Computed values

With PBEsol+DMFT, we obtain for CuAl2-type dichromium boride (Cr2B) a Sommerfeld coefficient of 8.205 mJ/(mol K²). Experiment gives Cr2B (Fddd) a Sommerfeld coefficient of 11.1 mJ/(mol K²) (from 2 to 10 K, from the heat capacity, on a polycrystal).
With PBEsol+DMFT, we obtain for AlNTaTi in P-6m2 a Sommerfeld coefficient of 4.464 mJ/(mol K²).
Calculations on HfOTi in P2/m ((1,1) superlattice) with PBEsol+DMFT yield a Sommerfeld coefficient of 2.511 mJ/(mol K²).
Calculations on IrFe4Ru4 in I4/mmm with PBEsol+DMFT yield a Sommerfeld coefficient of 57.915 mJ/(mol K²).
Calculations on RuTi3Zn4 in P4/mmm with PBEsol+DMFT yield a Sommerfeld coefficient of 24.560 mJ/(mol K²).
With PBEsol+DMFT, we obtain for dinickel silicide (Ni2Si) in Fm-3m (in the unit cell of Ir2Si) a Sommerfeld coefficient of 9.036 mJ/(mol K²).
Calculations on a nanosheet of MoSe4V in Pm (1L nanosheet) with PBEsol+DMFT yield a Sommerfeld coefficient of 11.748 mJ/(mol K²).
Calculations on nickel monoboride (NiB) in Cmcm (under +6.75% shear between [100] and [010]) with PBEsol+DMFT yield a Sommerfeld coefficient of 1.460 mJ/(mol K²).
Calculations on OTi6 in P-31m (uniaxially strained by -1% along [11-20]) with PBEsol+DMFT yield a Sommerfeld coefficient of 13.811 mJ/(mol K²).
With PBEsol+DMFT, we obtain for Co2PdPt5 in I4/mmm (+2.4% uniaxial deformation along [001], cell otherwise fixed) a Sommerfeld coefficient of 210.00 mJ/(mol K²).
Calculations on LaNi2Y in Pm with PBEsol+DMFT yield a Sommerfeld coefficient of 7.796 mJ/(mol K²).
Calculations on HfFe2 in Fd-3m with PBEsol+DMFT yield a Sommerfeld coefficient of 28.071 mJ/(mol K²).
With PBEsol+DMFT, we obtain for B2CoPd in P21/c (uniaxially strained by -2% along [010]) a Sommerfeld coefficient of 6.340 mJ/(mol K²).
Calculations on CN4Ti2V3 in P-6m2 (in the unit cell of Ti2Nb3CN4) with PBEsol+DMFT yield a Sommerfeld coefficient of 24.58 mJ/(mol K²).
With PBEsol+DMFT, we obtain for V2CO in I41/amd a Sommerfeld coefficient of 17.108 mJ/(mol K²).
With PBEsol+DMFT, we obtain for iron monoboride (FeB) in P-6m2 (uniaxially strained by -0.75% along [1-100]) a Sommerfeld coefficient of 2.664 mJ/(mol K²). When unstrained FeB (Pnma) is measured, the Sommerfeld coefficient is 10.33 mJ/(mol K²).
Calculations on As2Bi2Hf3Ti in P-3m1 (50% unlike-species pairs, P-3m1 ordering) with PBEsol+DMFT yield a Sommerfeld coefficient of 5.736 mJ/(mol K²).
Calculations on Al2CoPt2 in Imm2 with PBEsol+DMFT yield a Sommerfeld coefficient of 9.370 mJ/(mol K²).
With PBEsol+DMFT, we obtain for Bi2HfV3 in Cmcm a Sommerfeld coefficient of 38.538 mJ/(mol K²).
Calculations on ScTiW in Imma with PBEsol+DMFT yield a Sommerfeld coefficient of 16.161 mJ/(mol K²).
Calculations on Nb3Pd in Pm-3n with PBEsol+DMFT yield a Sommerfeld coefficient of 11.396 mJ/(mol K²).
Calculations on Hf4FeCuP2 in Pm (+3% uniaxial strain along [001]) with PBEsol+DMFT yield a Sommerfeld coefficient of 13.704 mJ/(mol K²).
With PBEsol+DMFT, we obtain for VSn2 in P6422 a Sommerfeld coefficient of 16.047 mJ/(mol K²).
With PBEsol+DMFT, we obtain for FeAl4 in I4/m a Sommerfeld coefficient of 7.495 mJ/(mol K²).